{"formula": "iridium aluminum oxide IrAlO4", "sg": "I41md", "xc": "DFT-r2SCAN", "cell length a [Å]": 6.255, "length of lattice vector c [Å]": 5.965, "ρ [g/cm^3]": 8.059, "avg. NN distance rNN [Å]": 1.885}
{"formula": "spinel HgCr2Se4", "experiment": "a = 10.753 Å (spinel, 298 K)", "xc": "BLYP", "cell length a [Å]": 11.122}
{"formula": "FrFeF6", "sg": "R-3m", "xc": "DFT-HSE06", "cell length a [Å]": 8.053, "length of lattice vector c [Å]": 8.171, "ρ [g/cm^3]": 4.265, "avg. NN distance rNN [Å]": 1.931}
{"formula": "Pb7O4(BO3)Br3", "sg": "C2/c", "xc": "DFT-HSE06", "cell length a [Å]": 16.755, "unit-cell edge length b [Å]": 8.932, "length of lattice vector c [Å]": 21.793, "angle β between lattice vectors a and c [degrees]": 98.64}
{"formula": "scandium chromium oxide Sc3CrO6", "sg": "R-3", "experiment": "a = 8.82, c = 10.22 Å", "xc": "HSEsol", "cell length a [Å]": 8.690, "length of lattice vector c [Å]": 10.131}
{"formula": "Hf2SnC MAX phase", "sg": "P63/mmc", "experiment": "a = 3.32, c = 14.388 Å", "xc": "vdW-DF-cx", "cell length a [Å]": 3.314, "length of lattice vector c [Å]": 14.327}
{"formula": "Fe3Al2Si3O12", "sg": "Ia-3d", "experiment": "a = 11.526 Å (almandine)", "xc": "HSEsol", "cell length a [Å]": 11.435}
{"formula": "W2C", "sg": "P-31m", "case": "-0.8% uniaxial strain along [0001]", "experiment": "unstrained W2C (phase not stated): density = 17.15 g/cm³ (given as specific gravity); unstrained W2C (ε-Fe2N type, P-31m): a = 5.185, c = 4.723 Å (powder, sintered at 1920 K, composition about WC0.43-0.45, neutron diffraction)", "xc": "DFT-r2SCAN", "cell length a [Å]": 5.251, "length of lattice vector c [Å]": 4.710, "ρ [g/cm^3]": 16.82, "avg. NN distance rNN [Å]": 2.103, "shortest W–neighbor distance in the first coordination shell [Å]": 2.098, "largest W–ligand distance in the first coordination shell [Å]": 2.118}
{"formula": "yttrium nickel silicide YNiSi3", "sg": "Cmmm", "experiment": "a = 3.93, b = 21.021, c = 3.96 Å (single crystal, single-crystal X-ray diffraction, on the paper's own axes)", "xc": "rev-vdW-DF2", "cell length a [Å]": 3.929, "unit-cell edge length b [Å]": 20.965, "length of lattice vector c [Å]": 3.948}
{"formula": "malayaite (CaSnSiO5)", "experiment": "a = 6.668 Å (X-ray diffraction, on the paper's own axes)", "xc": "r2SCAN+D3", "cell length a [Å]": 6.660, "unit-cell edge length b [Å]": 8.886, "length of lattice vector c [Å]": 7.139, "angle β between lattice vectors a and c [degrees]": 113.35}
{"formula": "Ta-Co compound Ta4Co3", "sg": "P6/mmm", "xc": "DFT-r2SCAN", "cell length a [Å]": 4.865, "length of lattice vector c [Å]": 4.906, "ρ [g/cm^3]": 14.87, "avg. NN distance rNN [Å]": 2.540}
{"formula": "Al7As4Sb3", "sg": "R3m", "xc": "DFT-r2SCAN", "cell length a [Å]": 4.166, "length of lattice vector c [Å]": 71.58, "ρ [g/cm^3]": 3.954, "avg. NN distance rNN [Å]": 2.512}
{"formula": "PbSiO3", "sg": "P2/c", "experiment": "a = 11.195, b = 7.037 Å (single crystal, single-crystal X-ray diffraction, on the paper's own axes)", "xc": "BEEF-vdW", "cell length a [Å]": 11.422, "unit-cell edge length b [Å]": 7.196, "length of lattice vector c [Å]": 13.292, "angle β between lattice vectors a and c [degrees]": 119.51}
{"formula": "Ta6W5Nb", "sg": "Immm", "xc": "DFT-r2SCAN", "cell length a [Å]": 4.582, "unit-cell edge length b [Å]": 6.473, "length of lattice vector c [Å]": 13.74, "ρ [g/cm^3]": 17.10, "avg. NN distance rNN [Å]": 2.791, "shortest Nb–neighbor distance in the first coordination shell [Å]": 2.817}
{"formula": "NbRh", "sg": "Pmma", "xc": "DFT-r2SCAN", "cell length a [Å]": 13.69, "unit-cell edge length b [Å]": 2.843, "length of lattice vector c [Å]": 4.823, "ρ [g/cm^3]": 10.39, "avg. NN distance rNN [Å]": 2.756, "minimum interatomic distance [Å]": 2.752}
{"formula": "sodium aluminum fluoride Na5Al3F14", "sg": "P4/mnc", "experiment": "a = 7.019, c = 10.41 Å (chiolite)", "xc": "BLYP", "cell length a [Å]": 7.189, "length of lattice vector c [Å]": 10.614}